MN15-L gives trigonal intermetallic Rh3PtGa2 (No. 164) a density of states within about 0.2 eV of the Fermi level of 0.524 states/eV per atom.

r2SCAN predicts that tetragonal intermetallic YPt2Cu2 (No. 139) has a states at Fermi level with spin-orbit coupling of 0.31 per eV per atom and a cohesive energy with spin-orbit coupling of 5.04 eV/atom.

HSE06 predicts that orthorhombic BaNb8O14 (barium niobium oxide) (No. 55) has a theoretical band gap of 0.86 eV.

r2SCAN predicts that hexagonal AlC2Nb4Si (No. 187) has an elastic constant (C11) of 303 GPa, an elastic constant (C12) of 117 GPa, an elastic constant (C13) of 157 GPa, an elastic constant (C33) of 306 GPa and an elastic constant (C44) of 167 GPa.

r2SCAN predicts that La2Y4Sn3O2 (I4/mmm) has a volume of 25.8 Å³ per atom.

r2SCAN gives tetragonal LaYb2N3 (lanthanum ytterbium nitride) (No. 99) a volume of 15.4 Å³ per atom.

r²SCAN+rVV10 predicts that cuprite (Cu2O) has a magnetic moment of 0.00 μB per atom.

HSE06 gives orthorhombic PdSe2 (remark: the highest polar mode's) a TO phonon at Γ of 266 cm⁻¹.

PBEsol predicts that A-site-ordered perovskite BaCo2LaO6 has a plasma energy (carriers by spin, majority) of 3.3 eV, a states at Fermi level (carriers by spin, majority) of 0.091 per eV per atom, an electron phonon coupling lambda (carriers by spin, majority) of 0.51, a transport electron phonon coupling (carriers by spin, majority) of 0.67, a plasma energy (carriers by spin, minority) of 2.4 eV and a states at Fermi level (carriers by spin, minority) of 0.81 per eV per atom.

PBEsol gives ScKS2 (R-3m) a volume of 22.2 Å³ per atom. Experiment gives it a volume of 22.76 Å³/atom (292 K, diffraction).

HSE06 predicts that tetragonal HfVNi2Ge4 (hafnium vanadium nickel germanide) (No. 99) (on the lattice of HfTiNi2Ge4) has a magnetic moment of 0.36 μB per atom.

r2SCAN predicts that Y3In4Ge (I4/mcm) has an interband ε2 (3 eV) of 14 and an interband ε2 (5 eV) of 8.7.